Calculated properties

1. HfZr2N (space group Immm): HSE vt (polycrystal) 2.733 km/s, Debye temperature ΘD from the average sound velocity 347.3 K
2. ordered Li3Sb0.5As0.5 (space group P-6m2, no. 187), 1 + 1 superlattice: GGA-PBEsol vt (polycrystal) 3.088 km/s, Debye temperature ΘD from the average sound velocity 389.8 K
3. Sr2Ca2Zn2BiAs3 (space group Cm): GGA-PBEsol vt (polycrystal) 2.397 km/s, Debye temperature ΘD from the average sound velocity 267.7 K
4. Sr3Ba3P3I2Cl (space group Cm, no. 8): PET-OMat-S (machine-learned potential) vt (polycrystal) 1.932 km/s, Debye temperature ΘD from the average sound velocity 192.1 K
5. CoMoTi (space group Imm2, no. 44): r²SCAN vt (polycrystal) 2.836 km/s, Debye temperature ΘD from the average sound velocity 395.5 K
6. FeMnCsO6 (space group P-31c, no. 163): PET-OMat-S (machine-learned potential) (remark: not the ground state) vt (polycrystal) 2.003 km/s, Debye temperature ΘD from the average sound velocity 263.9 K
7. AgSr2O2I (space group R-3m, no. 166): GGA-PBEsol vt (polycrystal) 1.905 km/s, Debye temperature ΘD from the average sound velocity 220.0 K
8. TaNb (space group Pmm2): PET-OMat-S (machine-learned potential) vt (polycrystal) 1.243 km/s, Debye temperature ΘD from the average sound velocity 160.0 K; vs experimental value: TaNb (alloy, Im-3m): Debye temperature = 260 K (calorimetric, low-temperature specific heat)
9. Al6PAs3Sb2 (space group P3m1): GGA-PBEsol vt (polycrystal) 3.043 km/s, Debye temperature ΘD from the average sound velocity 347.9 K
10. Ga2Mn2La (space group I4/mmm, no. 139): HSE (remark: not the ground state) vt (polycrystal) 2.744 km/s, Debye temperature ΘD from the average sound velocity 324.6 K
11. Mn8B3C (space group P422, no. 89): GGA-PBEsol vt (polycrystal) 4.586 km/s, Debye temperature ΘD from the average sound velocity 749.7 K
12. YbCs2BrCl3 (space group Immm, no. 71): GGA-PBEsol vt (polycrystal) 1.464 km/s, Debye temperature ΘD from the average sound velocity 148.2 K